DFT results

Compound & Symmetry & System & Method & Remark & ω$_{max}$(Γ) [cm^-1] & experiment \\
\hline
NaCd2InSe3S & Cm & - & MACE-MPA-0+D3(BJ) (machine-learned potential) & without LO-TO splitting & 294 & - \\
YTiGe & P4/nmm & - & PBEsol & without LO-TO splitting & 272 & - \\
Al$_{3}$B$_{4}$N$_{7}$ & R3m, no. 160 & at 10 gigapascals & PBEsol & without LO-TO splitting & 1257 & - \\
anhydrous magnesium chloride & - & 2D sheet, biaxial in-plane strain ε = +1% & r2SCAN & without LO-TO splitting & 392 & - \\
aluminum orthotantalate & I4$_{1}$/a, no. 88 & - & r2SCAN & without LO-TO splitting & 835 & - \\
Y$_{2}$SbO$_{2}$ & I4/mmm, no. 139 & - & SevenNet-l3i5 (machine-learned potential) & without LO-TO splitting & 506 & - \\
fergusonite-type europium tantalate & - & - & r2SCAN & without LO-TO splitting & 802 & - \\
AgIrS2 & R-3m & - & PBEsol & without LO-TO splitting & 424 & - \\
BeTe & F-43m & +2.25% shear strain between [110] and [001] & r2SCAN & without LO-TO splitting & 464 & BeTe (F-43m): highest zone-centre phonon 461 cm⁻¹ (film, Raman scattering) \\
CdLiNaO$_{2}$ & P3m1, no. 156 & -1.5% equibiaxial strain in (11-20) & r2SCAN+D4 & without LO-TO splitting & 512 & - \\
VBaCsS$_{4}$ & Pnma, no. 62 & - & r2SCAN+rVV10 & without LO-TO splitting & 527 & - \\
Rb$_{3}$SeO$_{4}$H & P-43m, no. 215 & at the lattice parameters of Cs$_{3}$SeO$_{4}$H & r2SCAN & without LO-TO splitting & 824 & - \\
CrGaBiO$_{6}$ & P4$_{2}$nm, no. 102 & - & r2SCAN & without LO-TO splitting & 734 & - \\
Cu4Hg2SiGeS8 & Pm & -0.5% uniaxial strain along [100] & HSE06 & without LO-TO splitting & 517 & - \\
Zr$_{2}$P$_{2}$O & C2/m, no. 12 & -3% biaxial (100) strain at constant perpendicular cell length & PET-MAD-S 1.6 (machine-learned potential) & without LO-TO splitting & 609 & - \\
C$_{4}$H$_{10}$CdCl$_{4}$F$_{6}$N$_{2}$ & C2/c, no. 15 & - & r2SCAN+rVV10 & without LO-TO splitting & 3203 & - \\
CuIr$_{2}$Y$_{2}$ & Immm, no. 71 & - & PBEsol & without LO-TO splitting & 221 & - \\
TiSc$_{4}$O$_{4}$ & I4/m, no. 87 & - & MACE-MPA-0 (machine-learned potential) & without LO-TO splitting & 396 & - \\
Pt$_{2}$RhSc & P4/mmm, no. 123 & - & optB88-vdW & without LO-TO splitting & 230 & - \\
Ga$_{3}$LiAs$_{2}$Te$_{2}$ & P-4m2, no. 115 & - & PBEsol & without LO-TO splitting & 372 & - \\
HgCd2Te2Se & Cmc21 & - & r2SCAN+rVV10 & without LO-TO splitting & 185 & - \\
NbPt2 & Immm & - & CHGNet 0.3.0 (machine-learned potential) & doubtful: it relaxed to a cell whose proportions differ from the given one's by over 8%; without LO-TO splitting & 120 & - \\
CuYBaS$_{3}$ & Cmcm, no. 63 & - & r2SCAN & without LO-TO splitting & 318 & - \\
AlGa$_{3}$BAs$_{5}$ & R3m, no. 160 & - & PBEsol & doubtful: differences from other cells or methods may come from unequal k-meshes, smearings or other settings; without LO-TO splitting & 610 & - \\